F1 Li1 N3 Sr2 Ta1 (space group Pbca) was studied in r2SCAN meta-GGA, where its formation energy relative to the convex hull equals 0.0 meV/atom, its cohesive energy per atom equals 5.38 eV atom⁻¹, its theoretical density equals 5.87 g/cm3 and its DFT+SOC formation energy equals -1.836 eV atom⁻¹.
Within r2SCAN meta-GGA, Rb2B4O5(OH)4·H2O (space group P-1) is found to have a number of 4p electrons per rubidium atom in filled states of 6.0, an occupied Rb 4p band center relative to the valence band maximum of -8.33 eV, a number of 1s electrons per hydrogen atom in filled states of 0.4, an occupied H 1s band center relative to the valence band maximum of -6.17 eV, a number of 2p electrons per boron atom in filled states of 1.1 and an occupied B 2p band center relative to the valence band maximum of -4.74 eV.
Al3 Gd1 Ni2 (space group P6/mmm) was studied in r2SCAN meta-GGA, where its G equals 75 GPa and its Young's modulus (Y) equals 186 GPa.
Within r2SCAN+U+rVV10, without spin-orbit coupling, averaged at 300 K, over all directions, O1-NiO2 is found to have an average hole effective mass of 2.68 m₀.
Within r2SCAN+rVV10 with HSE06 band edges, interstitial Ba (Ba_i) in Ba2 Bi2 Zn1 (space group Ibam) is found to have a transition level ε(+/2+) measured from the VBM of 0.47 eV, a transition level ε(+/2+) measured down from the CBM of 0.08 eV, a transition level ε(0/+) measured from the VBM of 0.53 eV and a transition level ε(0/+) measured down from the CBM of 0.02 eV.
Cu2 Gd1 O4 (space group I4_1/a) was studied in r2SCAN meta-GGA, where its average Gd Bader charge equals 2.19 e, its average Cu Bader charge equals 1.19 e and its average O Bader charge equals -1.14 e.
Within mBEEF, the (100) As1 La1 O1 Rh1 surface (space group P4/nmm) (d_slab = 8.2 Å) (remark: doubtful: it includes the strain energy of another functional's geometry) is found to have a γ_surf of 0.90 J m-2.
Within r2SCAN+rVV10, S3 Sc1 Tb1 (space group Pnma) is found to have a G of 41 GPa and a Young's modulus (Y) of 105 GPa.
Experimentally, unstrained ScNbO4 (monoclinic wolframite-type, P2/c) has a band gap of 4.8 eV (powder, UV-vis diffuse reflectance). Within r2SCANh, ScNbO4 (space group I41/a) (on the lattice of YNbO4) is found to have a calculated band-gap energy of 4.69 eV.
brannerite-type ZnV2O6 (space group C2/m) was studied in mBJ, where its m_h* (harmonic average over directions) equals 1.506 m₀.
Within r2SCAN meta-GGA, Cs1 Ge2 La1 O6 (space group C2/c) is found to have an average Bader volume per Cs atom of 31.2 Å^3, an average Bader volume per La atom of 18.9 Å^3, an average Bader volume per Ge atom of 8.3 Å^3 and an average Bader volume per O atom of 16.7 Å^3.
Within r2SCAN meta-GGA, Au1 Ga1 Sb1 (space group P-1) is found to have a reflectance at 450 nm of 72 %, a reflectance at 550 nm of 73 %, a reflectance at 633 nm of 74 % and a reflectance at 650 nm of 74 %.
Within HSE06 hybrid DFT, BaCaPuO6 (space group P-31c) is found to have a calculated lowest direct bandgap of 2.47 eV, a calculated E_gap with SO coupling of 2.03 eV and a calculated direct band gap with SOC of 2.03 eV.
Within r2SCAN with HSE06 band edges, N on O's site in BaSO4 (space group Pnma) (site 4c at 0.41 0.25 0.89) is found to have a transition level ε(-/0) measured from the VBM of 2.97 eV and a transition level ε(-/0) measured down from the CBM of 5.15 eV.
Nb6Mo5Ir (space group Immm) was studied in r2SCAN meta-GGA, where its K_0 equals 234 GPa.
Within r2SCAN shifted to the HSE06 gap, Cr1 Nd1 S3 (space group Pnma) is found to have a long-wavelength limit of the optical refractive index n_∞ of 3.06, an ε_inf of 9.38, an index of refraction at 589 nm of 3.73, a long-wavelength birefringence of 0.198, a double refraction for 589 nm light of 0.456 and a direct absorption edge (α = 1 μm⁻¹) of 1.70 eV.